AM05 run on rutile SnO2 in P42/mnm, -1% uniaxial strain along [001] finished: average volume per atom = 12.6 Å^3/atom [experimental value: unstrained SnO2 (P42/mnm): volume = 11.92 Å³/atom (diffraction)]
HSE run on Zn2GeS4 in I-4 finished: calculated smallest direct band-gap energy Eg,dir = 3.14 eV
r2SCAN+rVV10 run on KCl·H2O in Pmma finished: net magnetization = 0.00 μB per atom
r²SCAN run on EuAl2Te4 in I422 finished: G-modulus = 17 GPa, E-modulus = 43 GPa
r2SCAN+U run on BiNiReO6 in Pna21 finished: density = 8.39 g/cc, energy relative to competing phases = 26 meV per atom
r²SCAN run on α-strontium cyanamide finished: density = 3.18 g/cc, energy relative to competing phases = -416 meV per atom, cohesive energy = 5.73 eV atom⁻¹
GGA-PBEsol run on Al2PN in R3m (remark: without LO-TO splitting) finished: highest phonon wavenumber at q = 0 (without LO–TO splitting) = 699 cm⁻¹
r2SCANh run on CsAuO2 in Immm finished: net magnetization = 0.00 μB per atom
PBEsol0 run on SiC2 in P-3m1, -1% biaxial strain in the (0001) plane finished: calculated VBM–CBM gap = 1.31 eV
r²SCAN run on double perovskite Sr2AlSbO6 finished: maximum eigenvalue of the hole effective-mass tensor = 1.71 m_e, splitting between the top two valence bands at the VBM = 0.00 eV, minimum interband spacing to the next-higher band over near-edge electron states = 2.90 eV, minimum VB1–VB2 splitting over states near the VBM = 0.00 eV, absolute CBM offset between spin channels = 0.00 eV, splitting between the spin-up and spin-down valence band maxima = 0.00 eV
r2SCAN+rVV10 run on SrTl5PbH in P4/nmm finished: plasma frequency maximized over polarization directions = 6.07 eV, difference between the maximum and minimum plasma frequencies = 5.00 eV
GGA-PBE run on Mg2PtIn2 in Pn-3m finished: density = 6.35 g/cc, energy relative to competing phases = 141 meV per atom, cohesive energy = 2.91 eV atom⁻¹, density of states at the Fermi energy = 0.61 per eV per atom
r²SCAN run on Li4Mo3O8 in R3m finished: density = 5.26 g/cc, energy relative to competing phases = -19 meV per atom, cohesive energy = 5.28 eV atom⁻¹
r2SCAN+rVV10 run on Tl2BaCl4 in I-42d finished: density = 5.56 g/cc, energy relative to competing phases = 18 meV per atom, cohesive energy = 3.71 eV atom⁻¹
r²SCAN run on ZrRh2Si2 in I4/mmm finished: B0 = 203 GPa
r2SCAN+rVV10 run on RbCrH4 in C2/m finished: ΔHf = -0.14 eV atom⁻¹
r2SCAN+rVV10 run on Pd6TlTe2 in I4mm finished: width of the spectral range with hyperbolic behavior = 0.00 eV, chroma √(a*² + b*²) = 1, CIELAB L* = 83, a* (+ red, − green) = -1, b* color value (+ yellow, − blue) = 1, lowest of the three principal plasma energies = 1.87 eV
HSE run on ReAlSi in Fdd2 finished: calculated smallest direct band-gap energy Eg,dir = 1.24 eV
r²SCAN run on Na2TiTeO6 in R-3 finished: density = 4.80 g/cc, energy relative to competing phases = 23 meV per atom, cohesive energy = 4.72 eV atom⁻¹
r²SCAN run on TiSiC2 in P3m1, +0.75% uniaxial strain along [11-20] (remark: doubtful: the k-points may have missed a band edge, or a crossing of bands) finished: effective mass of electrons = 0.30 m_e
GGA-PBE run on NiMn2Cl6 in C2/m finished: density = 3.22 g/cc, energy relative to competing phases = 28 meV per atom, cohesive energy = 3.29 eV atom⁻¹
vdW-DF-cx run on CaRh2P2 in I4/mmm finished: density of states N(E) averaged over approximately EF ± 0.2 eV = 0.574 states/eV per atom
r²SCAN run on LuMn5Bi6 in C2/m finished: maximum atomic magnetic moment μ_max = 4.21 Bohr magnetons, magnetization = 0.76 T, Fermi-level spin polarization magnitude = 51 %, energy advantage of parallel spin alignment over the best alternative arrangement = 50 meV per magnetic atom
GGA-PBE run on LiLa4RhSi4 in P21/m finished: net magnetization = 0.06 μB per atom